First-principles data

crystal, space group, system, expt., functional, remark, theoretical bandgap energy [eV]
YScAuAg, F-43m, "(110) surface, 7.4 Å film", -, HISS, -, 0.00
Mg2CrGa3, Cmcm, -, -, HSE06 hybrid DFT, -, 0.00
tetragonal MgNiAgIn, "P-42m, No. 111", -, -, r2SCAN meta-GGA, -, 0.00
LiNiAsO4, Pnma, -, -, HSE06 hybrid DFT, -, 4.96
Nb2Te3Se, P-6m2, -, -, HSE06 hybrid DFT, -, 0.00
monoclinic magnesium pyrovanadate (Mg2V2O7), "C2/m, No. 12", -, -, HSEsol, -, 4.08
La2BiTaO7, C2221, -, -, DFT (PBEsol), -, 2.93
monoclinic Sb4S3Te3, "P2/m, No. 10", "atomically thin sheet, 3-layer", -, r2SCAN+D3(BJ), doubtful: the gap is so narrow that the bands may be crossed or inverted, 0.13
tetragonal Co3Pt, "I4/mmm, No. 139", -, -, HSE06 hybrid DFT, -, 0.00
BeCu2SnS4, I-4, -, -, GW (G0W0 from r2SCAN), -, 1.39
rhombohedral Tl2CaGeBr6, "R3, No. 146", -, -, HSE06 hybrid DFT, -, 3.93
CsCl-type CsBr, Pm-3m, -0.8% biaxial strain in the (110) plane, "unstrained CsBr (CsCl type, Pm-3m): band gap 7.3 eV (mostly low-temperature values)", evGW0@r2SCAN, -, 7.31
hexagonal La2NiCuGe2, "P-6m2, No. 187", -, -, HSE06 hybrid DFT, -, 0.00
triclinic CrW2Mo2O15, "P-1, No. 2", -, -, HSE06 hybrid DFT, -, 3.18
Ti2VO5, Cmcm, -, -, HSE06 hybrid DFT, -, 0.00
AlHI, Immm, -, -, TASK, -, 0.58
rhombohedral In3Al2Sb5, "R3m, No. 160", -, -, DFT (PBEsol), -, 0.16
cubic silicon hexaboride, -, -, SiB6 (Pnnm): band gap 0.5 eV (approximate), revPBE+D3, D3 may have made this false, 0.09
cubic Hf3ZrO8, "P-43m, No. 215", -, -, HSE06 hybrid DFT, -, 5.98
triclinic KZnPd2F8, "P-1, No. 2", -, -, HSE06 hybrid DFT, -, 0.58
hexagonal RaCrS3, "P6_3/mmc, No. 194", -, -, HSE06 hybrid DFT, -, 0.00
monoclinic CaAs2N4, "Cc, No. 9", -, -, optB88-vdW, -, 2.07
orthorhombic YMoN3, "Pmc2_1, No. 26", -, -, HSE06 hybrid DFT, -, 1.89
NiAs-type magnesium selenide, "P6_3/mmc, No. 194", -, "MgSe (zinc blende, F-43m): band gap 4.05 eV (300 K)", DD-RSH-CAM, -, 3.56
cubic Nb3Ir, "Pm-3n, No. 223", -, "band gap 0 eV (a metal, no gap)", OFR2, -, 0.00
orthorhombic Co7Ag, "Fmm2, No. 42", +3% isotropic strain within the (001) plane, -, DFT (PBEsol), -, 0.00
monoclinic Pu2Br3F, "C2/m, No. 12", -, -, r2SCAN+rVV10, -, 0.00
monoclinic Ba2V2Te2O11, "P2_1/m, No. 11", -, -, B3LYP, -, 5.00
Ag2Mo2O7, P-1, -, band gap 2.63 eV (diffuse reflectance), r2SCAN meta-GGA, -, 2.03
rhombohedral PbSnSSe, "R3m, No. 160", -, -, optB86b-vdW, doubtful: the gap is so narrow that the bands may be crossed or inverted, 0.10
orthorhombic Si2CN4, "Aea2, No. 41", "ε_[010] = +0.5%, uniaxial", -, HSE06 hybrid DFT, -, 5.78
monoclinic C2H3AgClN, "P2_1/m, No. 11", at 3 GPa, -, GW (G0W0 from r2SCAN), -, 5.21